According to r²SCAN, a configurationally random alloy of (Mg0.9285Ni0.0715)2Si [Fm-3m, #225] has a ΔE_mix of 74.6 meV/atom, a regular solution parameter Ω of 1.688 eV per shared site, a spin magnetisation per atom of 0.00 μB per atom, a volumetric mass density of 2.20 g/cm3 and a (V − V_Vegard)/V_Vegard of 0.4 %. According to r2SCAN+U+rVV10, MnTa2F12 [P-1, #2] has an elastic stiffness constant C11 of 35.3 GPa, an elastic stiffness constant C12 of 11.3 GPa, an elastic stiffness constant C13 of 11.9 GPa, an elastic stiffness constant C22 of 49.6 GPa, an elastic stiffness constant C23 of 18.1 GPa and an elastic stiffness constant C33 of 36.7 GPa. According to r2SCAN+U, Ba2FeScO5 [P21/m, #11] has an elastic stiffness constant C11 of 125 GPa, an elastic stiffness constant C12 of 55.4 GPa, an elastic stiffness constant C13 of 94.2 GPa, an elastic stiffness constant C22 of 216 GPa, an elastic stiffness constant C23 of 69.2 GPa and an elastic stiffness constant C33 of 187 GPa. At the r²SCAN level, Si2CN4 [Aea2, #41] (under uniaxial strain of -1.2% in the [100] direction) shows an energy relative to the unstrained structure of 0.861 meV/atom and an axial stress under uniaxial loading (tensile positive) of -1.738 GPa. At the r2SCAN+U level, NaMnF4 [P21/c] shows an elastic stiffness constant C44 of 43.1 GPa, an elastic stiffness constant C55 of 24.1 GPa, an elastic stiffness constant C66 of 43.4 GPa, an elastic stiffness constant C15 of 5.6 GPa, an elastic stiffness constant C25 of -11.8 GPa and an elastic stiffness constant C35 of 3.0 GPa. At the r2SCAN+rVV10 level, C12H10CuN12 [P-1, #2] shows a convex hull distance ΔE_hull of 233 meV/atom, an atomisation energy per atom of 5.01 eV atom⁻¹ and a volumetric mass density of 1.78 g/cm3. At the r2SCAN+SOC level, La2YLuPSbBi2 [Pm, #6] shows a ΔHf of -1.31 eV atom⁻¹. According to r2SCAN+U, Cu[B(OH)4]Cl [P4/n] has an O-site Vzz of -13.6 ×10²¹ V/m², an EFG asymmetry (O) of 0.60, a magnitude of the O quadrupole coupling constant of 8.41 MHz, a highest nuclear quadrupole resonance frequency of oxygen of 2.38 MHz, a Cl-site Vzz of 1.46 ×10²¹ V/m² and an EFG asymmetry (Cl) of 0.00. According to EAM (force field), Pt7Ag [Fm-3m] has a modulus of rigidity (Hill average) of 64.62 GPa, a Hill-averaged Young's modulus of 179.7 GPa, a C11 of 334.5 GPa, a C12 of 242.8 GPa, a C44 of 81.31 GPa and a ν_VRH of 0.390. According to PET-OMAD-S (machine-learned potential), Fe4Sb4Se3S [P1] (at 5 GPa) has a cell volume per atom of 16.5 Å^3/atom. At the WC level, VPt3 [P63/mmc, #194] (ferromagnetic configuration) (remark: doubtful: it includes the strain energy of another functional's geometry) shows a ΔHf of -0.46 eV atom⁻¹. As measured, VPt3 (I4/mmm) has a formation enthalpy of -110 kJ/mol (direct synthesis calorimetry at 1473 K). At the r²SCAN level, TlIn4I5 (100) [Immm, #71] (thickness t = 7.2 Å) shows a CBM depth below vacuum of 3.45 eV. According to r2SCAN+U+rVV10, Cs2CoBr2F2 [C2/m, #12] has a conduction-band effective mass along b of 31 mₑ. At the PBEsol+SOC level, CuPt3 [P4/mmm] (remark: doubtful) shows a mean density of states in a window of roughly ±0.2 eV centred on EF of 1.295 states/eV per atom and an avg. Fermi velocity vF of 3.137 10⁵ m/s. At the r²SCAN level, CuGaTeS [Cc, #9] shows a maximum longitudinal piezoelectric stress coefficient of 0.19 C m⁻², a maximum longitudinal piezoelectric coefficient d33* of 1.7 pC/N, a largest piezoelectric shear constant d of 2.3 pC/N, a magnitude of the hydrostatic piezoelectric coefficient dh of 1.2 pC/N, a highest longitudinal piezoelectric coefficient g of 16.0 mV m/N and a highest thickness coupling coefficient k_t² of 0.3 %. At the r2SCAN+U level, AgCuMgF6 [C2/c, #15] shows a Mg-site Vzz of 0.61 ×10²¹ V/m², an EFG asymmetry (Mg) of 0.79, a magnitude of the Mg quadrupole coupling constant of 2.92 MHz and a highest nuclear quadrupole resonance frequency of magnesium of 0.798 MHz.